SnSiC (I-4m2, #119); PBEsol (remark: doubtful: it relaxed to a cell whose proportions differ from the given one's by over 8%); E_form 0.6 eV per atom
RbCaPbF7 (Cmcm, #63); r2SCAN; E_form -3.0 eV per atom
CsCo2SbBr8 (R-3, #148); r²SCAN+U+rVV10; E_form -0.9 eV per atom
Na2In2GeSe6 (Cc, #9); r²SCAN0; E_form -0.9 eV per atom
BaAu2SnBi (P21/m, #11); r²SCAN+rVV10; E_form -0.6 eV per atom
Ba2Ni5Ge3 (Ibam, #72); r2SCAN; E_form -0.3 eV per atom
TiSSe (Pc); PBEsol; E_form -0.9 eV per atom
FrCuBr3 (I4/mmm, #139); r²SCAN+rVV10; E_form -1.1 eV per atom
CsCrI3 (Pbcn, #60); r²SCAN+U+rVV10; E_form -1.1 eV per atom
α-CeC2; RPBE; E_form -0.2 eV per atom [experiment: formation enthalpy = -97.1 kJ/mol (tetragonal, 298 K)]
NaSr2PuO6 (P21/c); r2SCAN; E_form -2.8 eV per atom
NaN3 (I4/mcm, #140); PET-MAD-S 1.6 (machine-learned potential); E_form -0.2 eV per atom [experiment: NaN3 (R-3m): formation enthalpy = 21.25 kJ/mol (298 K)]
Nb3Ru4In (R-3m, #166); r2SCAN; E_form -0.3 eV per atom
Bi3InTe4 (Pm); r²SCAN+rVV10; E_form -0.3 eV per atom
double perovskite Cs2TlAgBr6; revPBE; E_form -1.0 eV per atom
V2Pd3Pt3 (Fmmm); MACE-MPA-0 (machine-learned potential); E_form -0.4 eV per atom
Al2SnTe (I-42d, #122); PBEsol+D3; E_form -0.1 eV per atom
Y3Pd20P6 (Fm-3m, #225); r2SCAN; E_form -0.8 eV per atom
Cu2Au3Ge (Cmmm, #65); HSE06 (remark: doubtful: it relaxed to a cell whose proportions differ from the given one's by over 8%); E_form 0.0 eV per atom
Hf2Ni7 (C2/m); r2SCAN; E_form -0.4 eV per atom [experiment: formation enthalpy = -396.9 kJ/mol (298 K, direct synthesis calorimetry)]
Zr2TaTe6 (C2/m); rev-vdW-DF2; E_form -0.7 eV per atom
Ce(AsO4)Br (C2/m, #12); r2SCAN; E_form -2.2 eV per atom
Zr3Ti3CoSeS (P-6, #174); LAK (remark: doubtful: it includes the strain energy of another functional's geometry); E_form -0.7 eV per atom
Ni3Zn4 (P63/m, #176); r2SCAN; E_form -0.2 eV per atom
Li2RbPS4 (I-42m, #121); vdW-DF-C09; E_form -1.2 eV per atom
Zn2As2O7 (C2/m, #12); PBEsol; E_form -1.3 eV per atom
Mg2Hf2SnO8 (C2/m, #12); OFR2 (remark: doubtful: it includes the strain energy of another functional's geometry); E_form -2.8 eV per atom
PbRu2O6 (P-31m); HSE06; E_form -1.0 eV per atom
C10H4N4S4 (P21/c, #14); r²SCAN+rVV10; E_form 0.1 eV per atom
CaZn2P2 (P-3m1, #164); revTPSS; E_form -0.7 eV per atom
Na2(OH)F (P21/m); r²SCAN+rVV10; E_form -2.0 eV per atom
A15 Ta3Sb; PET-MAD-S 1.6 (machine-learned potential); E_form -0.2 eV per atom